DFT results

AgPd3Cl8 in C2/m, No. 12 by hybrid DFT (HSE06) -> calculated band gap 1.41 eV
CdSnP2 chalcopyrite, (001) biaxial strain, ε_∥ = +3%, ε_⊥ = 0 by hybrid DFT (HSE06) -> calculated E_g^dir 0.844 eV, ΔE vs. the undeformed cell 18.48 meV atom⁻¹, mean in-plane stress σ_∥ (positive = tensile) 3.807 GPa; vs measured: unstrained CdSnP2 (I-42d): band gap = 1.17 eV
Co2Zn in I4/mmm by r²SCAN + SOC -> orbital magnetic moment of cobalt with spins along c 0.065 μ_B, orbital contribution to the Co magnetic moment with spins oriented along the a axis 0.076 μ_B
L10 AgAu in P4/mmm by DFT (r2SCAN) -> λ 0.18, share of the total EPC constant due to the three lowest-frequency phonon branches 63 %, superconducting transition temperature 0.00 K, superconducting Tc from anisotropic theory 0.00 K, electronic heat capacity coefficient renormalised by electron-phonon coupling 1.4 mJ/(K² mol of formula units), spin-summed Fermi-level DOS 0.26 per eV per atom
Cd3Zn2STe4 in Cm, -3.6% biaxial strain in the (010) plane, other dimensions held by hybrid DFT (HSE06) -> calculated band gap 1.88 eV
Co4Ga in P-1, No. 2 by DFT (r2SCAN) -> electron occupation of the 3d subshell per cobalt atom 7.8, Co 3d-band center vs. E_F (occupied states) -2.75 eV, electron occupation of the 4s subshell per gallium atom 1.3, Ga 4s-band center vs. E_F (occupied states) -8.01 eV, electron occupation of the 4p subshell per gallium atom 2.8, Ga 4p-band center vs. E_F (occupied states) -4.45 eV
VMoN2 in P63/mmc, No. 194 by DFT (r2SCAN) -> spectral reflectance R(λ) at 450 nm 41 %, spectral reflectance R(λ) at 550 nm 46 %, spectral reflectance R(λ) at 633 nm 47 %, spectral reflectance R(λ) at 650 nm 49 %
ZnCr2SnO6 in R3, No. 146 by r²SCAN+U -> magnetic polarization J 0.67 T